sulfur mononitride (P21/c, no. 14), at 1.5 GPa / rev-vdW-DF2 (remark: doubtful: a label or description may not fit the structure that was computed) / lowest zone-center optical phonon frequency (negative if imaginary) 101.2 cm⁻¹
willemite-type zinc germanate, (21-31)-oriented surface / DFT-r2SCAN / surface energy 1.01 J/m^2
amorphous Ta67Hf23Nb10 oxide / DFT-r2SCAN (remark: a learned potential made the glass) / dielectric constant κ (static) 18.390
Ga2Pt3Pd3 (Pmmm, no. 47) / DFT-r2SCAN / density of states at the Fermi energy 0.87 per eV per atom
InZnPd2 (Fm-3m, no. 225), (110)-oriented surface, 11.1 Å film / DFT (LDA) / surface energy 1.25 J/m^2
Al2PtPd3La2 (P3m1, no. 156) / DFT-r2SCAN / 450 nm reflectance 40 % / 550 nm reflectance 42 % / 633 nm reflectance 51 % / 650 nm reflectance 53 %
Cu2GdLaO2S2 (P4mm, no. 99) / DFT-r2SCAN / ΔHf -2.23 eV atom⁻¹
hexagonal Al4SiC4, +1.5% uniaxial strain along [11-20] / DFT-r2SCAN / length of lattice vector c 21.66 Å / volumetric mass density 3.005 g cm⁻³ / nearest-neighbor distance averaged over all atoms 1.937 Å / smallest first-neighbour distance of aluminum 1.909 Å / average transverse strain -0.295 %; vs experiment: unstrained Al4SiC4 (hexagonal, P63mc): density = 3.03 g/cm³; unstrained Al4SiC4 (hexagonal, Al/Si disordered on 2a sites, P63mc): a = 3.275, c = 21.708 Å (300 K, neutron powder diffraction)
CaY4Se7 (Cm) / DFT-r2SCAN / bulk modulus K 62 GPa
Bi2Si3O9 (P63/m) / G0W0+BSE / EB of the lowest-lying direct exciton 0.619 eV / refractive index at λ = 589 nm from the Bethe–Salpeter equation 1.878
BiHgSrNa (Amm2, no. 38) / DFT-HSE06 / calculated Eg 0.00 eV
PtP2O7 (P21/c), at 300 K / DFT-r2SCAN / third- to second-order force ratio F3/F2 in percent at classical thermal displacements 13 / four-phonon share of heat-carrying phonon scattering in per cent 18 / percentage of κ_lat carried by phonon coherences 5
Cu4Si (I4/m, no. 87) / DFT-r2SCAN / unscreened Drude plasma frequency ħω_p 7.49 eV / minimum Drude plasma frequency over polarization directions 7.29 eV / lowest plasmon energy 18.46 eV / −ε1/ε2 at 633 nm 1.3 / fraction of incident sunlight absorbed by an opaque specimen 25 % / luminous transmittance of a 10 nm thick film 40 %
CuTi27P16 (Cm, no. 8) / DFT-r2SCAN / n(Ti 3d) per atom summed over filled states 3.0 / barycentre of the filled part of the Ti 3d band referenced to the Fermi energy -1.84 eV / n(Cu 3d) per atom summed over filled states 9.6 / barycentre of the filled part of the Cu 3d band referenced to the Fermi energy -4.00 eV / n(P 3p) per atom summed over filled states 3.9 / barycentre of the filled part of the P 3p band referenced to the Fermi energy -4.17 eV
Nb3Ti3Si2 (P21/m, no. 11), 2 + 2 superlattice / DFT-PBEsol / ΔHf -0.38 eV atom⁻¹
Pu3CsO9 (P-1, no. 2) / r²SCAN+U / ΔHf -2.66 eV atom⁻¹
Sc8CTe3S3 (R-3m) / DFT-r2SCAN / Bader partial charge averaged over Sc sites 1.53 e / Bader partial charge averaged over C sites -2.49 e / Bader partial charge averaged over Te sites -1.44 e / Bader partial charge averaged over S sites -1.82 e
NaCsSe (P-6m2, no. 187), on the lattice of CsNaS / SCAN / calculated smallest direct gap 2.325 eV
MnRu2Co (I4/mmm), on the lattice of MnFe2Co / PBEsol+DMFT / largest persistent d-electron local moment in the paramagnet 0.741 μB / max. instantaneous d moment 2.110 μB / ratio of the quasiparticle effective mass to the band mass 1.577
theta-alumina (C2/m, no. 12), complex of N replacing O and Si replacing Al (N_O–Si_Al) / PBE0 / binding energy of the complex for N_O^{•} + Si_Al^{•} -> (N_O-Si_Al)^{••} (energy cost of separating the pair) -0.51 eV / binding energy of the complex for N_O^{×} + Si_Al^{•} -> (N_O-Si_Al)^{•} (energy cost of separating the pair) 0.30 eV / binding energy of the complex for N_O′ + Si_Al^{•} -> (N_O-Si_Al)^{×} (energy cost of separating the pair) 1.31 eV
VRb2Cl4F2 (C2/m, no. 12) / r²SCAN+U+rVV10 / energy separation to the next valence band of the same spin 0.10 eV
Pd2Y7Se2 (Imm2, no. 44), (011)-oriented surface, Y termination above Y and Se / DFT-r2SCAN / mean surface excess energy per unit area 0.81 J/m^2 / directionally averaged mean tensile surface stress f 1.2 N/m
Ta4As3P5 (P1) / DFT-r2SCAN / mean atomic volume 16.7 Å3/atom
Nb7Co6 (R-3m) / r²SCAN+SOC / Co orbital magnetic moment (spin quantization axis along b) 0.058 μB